| formula | space group | system | measured | theory | remark | result |
|---|---|---|---|---|---|---|
| tetragonal La8GaSb5 | I-4 | - | - | r2SCAN+rVV10 | - | B0 56 GPa |
| R-3m LaCuO2 (01-12)/F-43m gallium antimonide (100) stack | - | - | - | r2SCAN+rVV10 with HSE06 band edges | - | valence band lineup (LaCuO2 measured from GaSb) -2.51 eV; conduction band lineup (LaCuO2 measured from GaSb) 0.69 eV |
| hexagonal LaZn2 | P6/mmm | - | - | r²SCAN | - | modulus of the zinc nuclear quadrupole coupling e²Qq/h 23.3 MHz; highest Zn NQR frequency 6.99 MHz |
| orthorhombic CaSn4Te5 | Immm | - | - | r2SCAN shifted to the HSE06 gap + SOC | - | index of refraction along a at a wavelength of 589 nm 3.84; refractive index along the b axis at 589 nm 3.18; refractive index at 589 nm for light polarized along c 3.55 |
| orthorhombic V2MnSi | Ama2 | - | - | r²SCAN | metallic, and in good metals electrons carry most of the heat | Pugh's ductility index (B/G) 1.11; longitudinal sound velocity 7.22 km/s; shear wave velocity 4.62 km/s; average sound speed v_avg 5.08 km/s; Debye temperature 659 K; amorphous limit of the lattice thermal conductivity 1.7 W/(m K) |
| Cs2Mn(SeO4)2·6H2O Tutton's salt | - | - | - | r2SCAN+U | - | θCW 0.14 K |
| orthorhombic BSBr(103) | P2_12_12_1 | - | - | r2SCAN+rVV10 | - | specific surface energy 0.14 J m-2 |
| monoclinic Li2SrUTe4 | P2/m | - | - | r2SCAN+rVV10 | - | energy above hull (E_hull) 69 meV atom⁻¹; cohesive energy 3.92 eV/atom; mass per unit volume 5.78 g/cm3; ΔEf with SOC -1.270 eV/atom |
| orthorhombic dimagnesium silicate | Cmc2_1 | vacancy on the magnesium sublattice, under growth conditions most conducive to the defect, on the 4a site at (0, 0.36, 0.17) | - | r2SCAN with HSE06 band edges | - | charge-state +2 formation energy (EF at the VB maximum) 1.79 eV; charge-state -1 formation energy (EF at the VB maximum) 3.95 eV; charge-state -2 formation energy (EF at the VB maximum) 5.97 eV |
| orthorhombic NH4Cl·NH3 | Pca2_1 | - | - | r2SCAN+rVV10 | - | energy above hull (E_hull) 10 meV atom⁻¹; cohesive energy 3.28 eV/atom; mass per unit volume 0.94 g/cm3 |
| CaZnZr2N4 | Cmcm | - | - | r²SCAN | - | Ca phonon band center 179 cm⁻¹; Zn phonon band center 221 cm⁻¹; Zr phonon band center 196 cm⁻¹; N phonon band center 467 cm⁻¹ |
| orthorhombic Y3Pd(100) | Pnma | 7.0 Å slab | bulk Y3Pd (Pnma): band gap = 0 eV (metallic, no gap) | HSE06 | - | calculated electronic band gap 0.00 eV |
| orthorhombic TaMoNiPt | Pmmm | - | - | PBEsol | - | B0 264 GPa |
| monoclinic Y2NiZn2 | C2/m | - | - | r²SCAN | - | C11 91.1 GPa; C12 64.7 GPa; C13 55.7 GPa; C22 96.1 GPa; C23 64.9 GPa; C33 117 GPa |
| trigonal NbW2 | P-3m1 | - | - | r²SCAN | - | mean Bader charge on niobium atoms 0.68 e; mean Bader charge on tungsten atoms -0.34 e |
| orthorhombic Cs3Fe2S4 | Pnma | - | - | r2SCAN+rVV10 | - | mh* along b 10 m_0; effective hole mass parallel to a 34 m_0 |